Tl3Cu2Br2Cl5 (space group I4/mmm)
functional: r²SCAN+rVV10
magnitude of ms(Cu) with SOC: 0.44 μB

YBi3Se6 (space group P2_1/m, no. 11)
functional: r²SCAN+rVV10
electron effective mass m*: 0.61 m_0

SrSc4 (space group I4/mmm)
functional: r2SCAN meta-GGA
⟨q_Bader⟩(Sr): 0.91 e

ordered HgSe0.8S0.2 (space group R3m, no. 160), conduction electrons
functional: HSE06 with spin–orbit coupling
absolute Seebeck coefficient S(T = 900 K) at doping level N = 1e+18 cm⁻³: -75 μV/K
absolute Seebeck coefficient S(T = 900 K) at doping level N = 1e+19 cm⁻³: -88 μV/K

ScMgLa2 (space group Pmm2, no. 25)
functional: MS0
V/N: 30 Å³/atom

La4Si2O7Se3 (space group I4_1/amd, no. 141), V_Se defect, site 4a at 0 0.75 0.12
functional: r²SCAN with HSE06 band edges
remark: further charges may be stable
E_ZPL (hole capture, initial charge +1): 2.01 eV
Franck–Condon shift for hole capture at charge +1: 0.70 eV
average phonon energy ⟨ħω⟩ for hole trapping at a defect of charge +1: 40 meV
lower bound on the HR factor for hole capture at charge +1: 17.7
crossing-point barrier for nonradiative multiphonon hole capture by the center in charge state +1: 0.61 eV
emission maximum assuming radiative hole capture by a center of charge +1: 1.31 eV

C8H10Cl2N6Zn (space group C2/c)
functional: r²SCAN+rVV10
distance to the convex hull: 152 meV/atom
cohesive energy Ec: 4.62 eV/atom
density: 1.87 g/cm^3

Ag2Au2Ge (space group C2/m, no. 12)
functional: r2SCAN meta-GGA
N_4d(EF) of Ag in states/(eV·Ag atom): 0.040
N_5d(EF) of Au in states/(eV·Au atom): 0.089
N_4s(EF) of Ge in states/(eV·Ge atom): 0.065
N_4p(EF) of Ge in states/(eV·Ge atom): 0.44

CaNiO3 (space group P6_3mc, no. 186)
functional: r²SCAN+U
⟨q_Bader⟩(Ca): 1.66 e
⟨q_Bader⟩(Ni): 1.48 e
⟨q_Bader⟩(O): -1.05 e

LaAl3(BO3)4 (space group R32, no. 155), p-type transport
functional: HSE06 with spin–orbit coupling
absolute Seebeck coefficient S(T = 300 K) at doping level N = 1e+18 cm⁻³: 554 μV/K
absolute Seebeck coefficient S(T = 300 K) at doping level N = 1e+19 cm⁻³: 357 μV/K
absolute Seebeck coefficient S(T = 300 K) at doping level N = 1e+20 cm⁻³: 175 μV/K
absolute Seebeck coefficient S(T = 300 K) at doping level N = 1e+21 cm⁻³: 65 μV/K

ZrS3 (space group Cmcm, no. 63), (130) face, top layer S, then S and ZrS, from the bulk band edges
functional: r²SCAN+rVV10
surface ionization potential (IP): 5.9 eV

MgRu5Al6 (space group Immm, no. 71)
functional: r2SCAN meta-GGA
D(EF): 0.22 per eV per atom

SrNi3Ga2 (space group P6/mmm, no. 191)
functional: phonons alone in r²SCAN, at 300 K
electron MFP at room temperature (r²SCAN, incl. SOC correction if any): 13.8 nm
electron-phonon resistivity ρe-ph at room temperature: 12.81 μΩ·cm

Bi4Ti3O12 (space group I4/mmm), at 2.5 GPa
functional: r²SCAN0
calculated minimum direct band gap: 4.937 eV

Rb2SiF6 (space group Fm-3m, no. 225), p-type transport
functional: HSE06 with spin–orbit coupling
remark: The holes are so heavy that they may hop rather than move in bands, which the calculation assumes
maximum power factor divided by relaxation time at room temperature: 8.6 ×10¹⁰ W/(m K² s)
maximum power factor divided by relaxation time at 600 K: 5.7 ×10¹⁰ W/(m K² s)
maximum power factor divided by relaxation time at 900 K: 4.1 ×10¹⁰ W/(m K² s)

Co6GeSi (space group P4/mmm)
functional: r2SCAN meta-GGA
smallest cobalt–cobalt separation d_min: 2.41 Å
shortest Co–Si bond length: 2.41 Å
shortest Co–Ge bond length: 2.47 Å

RbZnVCl6 (space group C2, no. 5)
functional: r²SCAN+U+rVV10
hole eff. mass (b direction): 9.6 m_0
m* of holes at 5° from the a-axis: 26 m_0

CaRu4P3 (space group P4/mmm, no. 123)
functional: r2SCAN meta-GGA
ħω_p (intraband, unscreened): 4.39 eV
lowest bare plasma energy over all polarisations: 3.79 eV
lowest-energy plasmon: 20.82 eV
solar absorptance of an opaque sample: 43 %
luminous transmittance of a 10 nm thick film: 37 %
spectral width of the indefinite-permittivity range: 0.00 eV

zinc-blende GaAs (space group F-43m, no. 216), O_As–O_As
functional: HSE06 hybrid DFT
metastable ε(+/2+) − Ev: 0.55 eV
metastable Ec − ε(+/2+): 0.80 eV

cubic BaPbO3
functional: CHGNet 0.3.0 (machine-learned potential)
V/N: 17 Å³/atom
measured: BaPbO3 (C2/m): volume 15.47 Å³/atom (diffraction)

CuAl2S4 (space group Fd-3m, no. 227)
functional: r2SCAN meta-GGA
density: 3.36 g/cm^3
E_compound − E_competing phases: 47 meV/atom
cohesive energy Ec: 4.23 eV/atom
density of states at the Fermi level: 0.53 per eV per atom

MgZr2In (space group Fmmm)
functional: MACE-MPA-0 (machine-learned potential)
V/N: 22 Å³/atom

Fe2RuP4 (space group Pmn2_1, no. 31)
functional: r²SCAN+rVV10
largest atomic magnetic moment: 1.01 μB
net magnetization: 0.00 T
absolute spin polarisation at the Fermi level: 0.00 %
energetic preference for ferromagnetism over the lowest-lying alternative ordering: -48.5 meV per magnetic atom

Cd2GeP4 (space group Pnma, no. 62), at 300 K
functional: r2SCAN meta-GGA
median velocity of phonons carrying heat along the best-conducting direction: 2.0 km/s
median relaxation time of heat-carrying phonons along the highest-κ direction: 27 ps